Mg2CoRh5B2 (space group P4/mbm) | DFT (r2SCAN) | ⟨q_Bader⟩(Mg) 1.63 e | ⟨q_Bader⟩(Co) 0.33 e | ⟨q_Bader⟩(Rh) -0.71 e | ⟨q_Bader⟩(B) -0.02 e
KAgC2 (space group P4/mmm) | DFT (PBEsol) (remark: without LO-TO splitting) | highest phonon wavenumber at q = 0 (without LO–TO splitting) 1995 cm-1; vs lab value: highest zone-centre phonon 1963 cm⁻¹ (Raman)
La2AuZn4Ge3 (space group P-4m2) | DFT (r2SCAN) | bare intraband plasma frequency ħω_p 3.46 eV | smallest eigenvalue of the unscreened plasma frequency tensor 1.38 eV | energy of the lowest plasmon mode 13.29 eV | percentage of solar radiation absorbed by an opaque slab 43 % | VLT (10 nm film) 19 % | energy width ΔE of the hyperbolic window 0.00 eV
Rh6Ga5Si (space group Immm) | DFT (r2SCAN) | L* value 74 | CIE 1976 a* coordinate 0.00 | color parameter b* 0.00 | chroma (C*ab) 0.00
TiH2Cl3 (space group P63/mmc) | r2SCAN+U+rVV10 | effective electron mass in the c direction 4.3 mₑ
Y2P4O13 (space group C2221) | DFT (r2SCAN) (remark: without LO-TO splitting) | highest phonon wavenumber at q = 0 (without LO–TO splitting) 1310 cm-1
Mg3Ag3Zn2Ga (space group P-62m) | DFT (r2SCAN) | energy width ΔE of the hyperbolic window 0.00 eV | average interband dielectric loss factor ε″ over the 800–2500 nm band 57
CsAgCdCl4 (space group P21/m) | hybrid DFT (HSE06) | calculated smallest direct band-gap energy Eg,dir 3.87 eV | calculated Eg (with SOC) 3.82 eV
La3Au4Al2 (space group C2/m) | DFT (r2SCAN) | C44 24.0 GPa | C55 26.1 GPa | C66 25.3 GPa | C15 -5.2 GPa | C25 -5.9 GPa | C35 -9.4 GPa
LaF2I (space group R-3m) | HSE06+D3 | calculated min. direct gap 4.789 eV
Mg4IrAuSn2 (space group P-6m2) | MS-PBEl | formation energy -0.40 eV per atom
Ba2Bi3 (space group Immm) | DFT (r2SCAN) | volume 39.4 Å³/atom; vs lab value: volume 38.43 Å³/atom (293 K, diffraction)
MnCr2TaO8 (space group Cmmm) | r2SCAN+U | bulk modulus B 229 GPa
ScInSeS (space group R3m) | r2SCAN shifted to the HSE06 gap | index of refraction at 589 nm for light polarized perpendicular to the c-axis 3.45 | refractive index nc at 589 nm 3.56
LaAc4N5 (space group I4) | hybrid DFT (HSE06) | calculated band gap 0.77 eV
NbPtS2Se2 (space group Pm), at p = 2 GPa | HSE06+D3(BJ) | calculated band gap 0.00 eV
TaWSiC3 (space group P3m1) | DFT (PBEsol) | volume 12.2 Å³/atom
K2NiF4-type Rb2MgF4, +3% axial strain along [100] at fixed cross-section | DD-PBE0 (remark: doubtful: the differences between the cells may be largely numerical noise or rounding) | calculated band gap 11.83 eV
W3Ta2NbAl2 (space group Pm) | DFT-LDA | near-Fermi-level density of states (DOS, window half-width ≈ 0.2 eV) 0.919 states/eV per atom
La3Al (space group I4/mmm) | DFT (PBEsol) | volume 28.7 Å³/atom
C10H16CdN2O4S4 (space group P-1) | r2SCAN+rVV10 | ⟨q_Bader⟩(N) -1.42 e | ⟨q_Bader⟩(H) 0.07 e | ⟨q_Bader⟩(Cd) 1.32 e | ⟨q_Bader⟩(C) 0.05 e | ⟨q_Bader⟩(O) -1.38 e | ⟨q_Bader⟩(S) 1.35 e
amorphous 47.3SiO2·18.3Al2O3·34.3HfO2 | r2SCAN+rVV10 (remark: a learned potential made the glass) | density ρ 4.59 g cm⁻³
Ta5Nb3 (space group P4/mmm) | DFT (r2SCAN) | G 52.4 GPa | modulus of elasticity 144 GPa | Poisson ratio (ν) 0.38 | density ρ 13.6 g cm⁻³ | bulk modulus 192 GPa | universal elastic anisotropy (AU) 0.02
TiVH4 (space group R-3m) | DFT (r2SCAN) | density ρ 4.18 g cm⁻³ | ΔE vs. competing phases 19 meV/atom | cohesive energy 3.51 eV per atom | electronic density of states at the Fermi level N(EF) 0.40 per eV per atom